r²SCAN with spin-orbit coupling, by independent particles and with the shift to HSE06's gap, where absorption reaches 1 per μm predicts that NaSbSe2 in C2/c (gap: HSE06, wavelength: 589, thickness: 500) has a photon energy at which absorption reaches 1 per μm with spin-orbit coupling of 1.10 eV.

DFT (r2SCAN) gives ThCd3 in P6_3/mmc a phonon-limited resistivity at 300 K along the best direction in r2SCAN of 39.78 μΩ cm.

DFT-PBE predicts that C2Si in P3m1 (-3.6% biaxial strain in the (0001) plane) has a static dielectric constant of 9.

DFT (r2SCAN) predicts that A15 Nb3Te has a density of 9.22 g/cm³, an energy above competing phases of 29 meV/atom, a cohesive energy of 5.62 eV/atom and a states at Fermi level of 0.51 per eV per atom.

r²SCAN+rVV10 predicts that full-Heusler Pd2TiSn has a density of 9.64 g/cm³, a cohesive energy of 4.95 eV/atom and a states at Fermi level of 0.57 per eV per atom.

DFT (r2SCAN) predicts that Li11Sn4 in Pm-3m has a formation energy of -0.3 eV/atom.

DFT-PBEsol gives TiCuAl in I4mm a bulk modulus of 134 GPa.

PBE+D3(BJ) gives brucite MgH2O2 in P-3m1 (at 6 GPa) a shear modulus (Hill average) of 58.09 GPa, a Young's modulus (Hill average) of 143.6 GPa, an elastic constant C11 of 201.9 GPa, an elastic constant C12 of 64.49 GPa and an elastic constant C13 of 38.83 GPa. Measurements on MgH2O2 (P-3m1) at ambient pressure find a shear modulus of 33.4 GPa (Brillouin elastic constants). Measurements on MgH2O2 (brucite (CdI2-type, trigonal), P-3m1) at ambient pressure find a C12 of 44.4 GPa (single crystal, 300 K, Brillouin spectroscopy). Measurements on MgH2O2 (brucite, trigonal, P-3m1) at ambient pressure find a C11 of 156.7 GPa (single crystal, 300 K, Brillouin scattering) and a C13 of 12 GPa (single crystal, 300 K, Brillouin scattering).